| Formula | Space group | Case | Functional | Remark | Result | measured |
|---|---|---|---|---|---|---|
| orthorhombic NaBaBr3 | No. 62 | temperature: 300 | Boltzmann equation in r2SCAN | - | directionally averaged lattice contribution to the thermal conductivity at room temperature (DFT, r2SCAN) 0.40 W m-1 K-1 | - |
| Rb2ZnTe3 | C2/m | - | r2SCAN+rVV10 | - | lowest zone-center optical phonon frequency 21 cm-1; highest phonon frequency at Γ with the non-analytical term correction 201 cm-1 | - |
| zincblende zinc selenide | No. 216 | -0.75% biaxial strain in the (001) plane | PBEsol | without LO-TO splitting | highest optical phonon frequency at Γ 213 cm-1 | unstrained ZnSe (zincblende, F-43m): highest zone-centre phonon 207 cm⁻¹ (Raman scattering) |
| hexagonal KCuSe | No. 194 | - | HSE06 | - | calculated E_g 1.35 eV | - |
| rhombohedral Ca2PI | No. 166 | - | PBEsol | - | lowest zone-centre optic mode frequency (negative when imaginary) 70.61 cm-1; directionally averaged lattice thermal conductivity κ_L at room temperature 2.488 W m-1 K-1; basal-plane (⊥ c) lattice thermal conductivity at room temperature 2.886 W m-1 K-1; lattice thermal conductivity in the c direction at room temperature 1.691 W m-1 K-1; direction-averaged lattice contribution to the thermal conductivity at room temperature with every element isotopically pure 2.498 W m-1 K-1 | - |
| A15 Ta3Sb | - | - | PBEsol | - | electron-phonon resistivity at 300 K 55.7 μΩ-cm | - |
| rhombohedral ZnAl2O(BO3)2 | No. 155 | - | r2SCAN+rVV10 | - | magnetization M 0.00 μ_B/atom | - |
| GdNi2As2 | I4/mmm | - | r2SCAN | - | D_calc 8.77 g/cm^3; cohesion energy 4.64 eV per atom; DOS at the Fermi level 0.34 per eV per atom | - |